{"compound": "In3SbTe2", "space_group": "P-3m1", "method": "r2SCAN+rVV10", "bulk modulus [GPa]": 54}
{"compound": "Ga8La3Mg3", "space_group": "Immm", "method": "r2SCAN", "bulk modulus [GPa]": 66}
{"compound": "Ba2YCu4O8", "space_group": "Cmmm", "method": "revTPSS", "bulk modulus [GPa]": 125, "measured": "bulk modulus = 112 GPa (124, 301 K, high-pressure x-ray diffraction)"}
{"compound": "AgCoTi4", "space_group": "P4/mmm", "method": "PBEsol", "bulk modulus [GPa]": 140}
{"compound": "CaAuSb", "space_group": "P63mc", "method": "HSE06", "bulk modulus [GPa]": 46}
{"compound": "PSbSnZn", "space_group": "Cc", "method": "PBEsol", "bulk modulus [GPa]": 58}
{"compound": "In2NiY", "space_group": "Cmcm", "method": "HSE06", "bulk modulus [GPa]": 87}
{"compound": "RuV4W", "space_group": "P4/mmm", "method": "PBEsol", "bulk modulus [GPa]": 248}
{"compound": "Mg5Si3", "space_group": "I4/mcm", "method": "PBEsol", "bulk modulus [GPa]": 56}
{"compound": "Ga4B3N7", "space_group": "R3m", "method": "HSE06", "bulk modulus [GPa]": 246}
{"compound": "Ca2O6RhSr", "space_group": "P2_1/c", "method": "r2SCAN", "bulk modulus [GPa]": 106}
{"compound": "MgAgAs-type LuNiSb", "system": "under an applied pressure of 2 GPa", "method": "PBEsol", "bulk modulus [GPa]": 116}
{"compound": "Co7Fe", "space_group": "P4/mmm", "method": "r2SCAN", "bulk modulus [GPa]": 205}
{"compound": "GaKO2", "space_group": "Pna2_1", "method": "PBEsol", "bulk modulus [GPa]": 65}
{"compound": "GaSc5", "space_group": "Cmmm", "method": "r2SCAN", "bulk modulus [GPa]": 63}
{"compound": "Ir6MgSc5", "space_group": "Immm", "method": "r2SCAN", "bulk modulus [GPa]": 176}
{"compound": "Fe6Ge2B", "space_group": "P-62m", "method": "r2SCAN", "bulk modulus [GPa]": 180}
{"compound": "LaMnRhSi2", "space_group": "I-4m2", "method": "r2SCAN", "bulk modulus [GPa]": 118}
{"compound": "Fe6SnY12", "space_group": "Im-3", "method": "r2SCAN", "bulk modulus [GPa]": 55}
{"compound": "ordered Mg0.5Cd0.5Te", "space_group": "P-4m2", "method": "r2SCAN+rVV10", "bulk modulus [GPa]": 40}
{"compound": "Γ phase (Fe4Zn9)", "method": "r2SCAN", "bulk modulus [GPa]": 109}
{"compound": "Mg3NbFe8", "space_group": "R3m", "method": "r2SCAN", "bulk modulus [GPa]": 112}
{"compound": "CoGaRhTi", "space_group": "F-43m", "method": "SevenNet-0 (machine-learned potential)", "remark": "not the ground state", "bulk modulus [GPa]": 175}
{"compound": "Pt3Cu2Al", "space_group": "Cmmm", "method": "EAM (force field)", "remark": "doubtful: it relaxed to a cell whose proportions differ from the given one's by over 8%", "bulk modulus [GPa]": 193}
{"compound": "Co2HfY2", "space_group": "Immm", "method": "r2SCAN", "bulk modulus [GPa]": 77}
{"compound": "ordered ZrSe0.5S0.5", "space_group": "Imma", "method": "PBEsol", "bulk modulus [GPa]": 109}
{"compound": "ordered YTe0.25S0.75", "space_group": "P6_3/mmc", "method": "r2SCAN", "bulk modulus [GPa]": 88}
{"compound": "V2CrW3Pt6", "space_group": "C2/m", "method": "PET-OMat-S (machine-learned potential)", "remark": "not the ground state", "bulk modulus [GPa]": 235}
{"compound": "Ag3RuY4", "space_group": "P4/mmm", "method": "r2SCAN", "bulk modulus [GPa]": 80}
{"compound": "Bi3SbSi2Zn2", "space_group": "C2", "method": "SevenNet-l3i5 (machine-learned potential)", "bulk modulus [GPa]": 37}
{"compound": "Mg6S5Te", "space_group": "R3", "method": "PET-OMat-S (machine-learned potential)", "bulk modulus [GPa]": 49}
{"compound": "δ-MoN", "space_group": "P6_3mc", "method": "RPBE", "bulk modulus [GPa]": 315, "measured": "bulk modulus = 345 GPa (powder, synchrotron X-ray diffraction in a diamond anvil cell)"}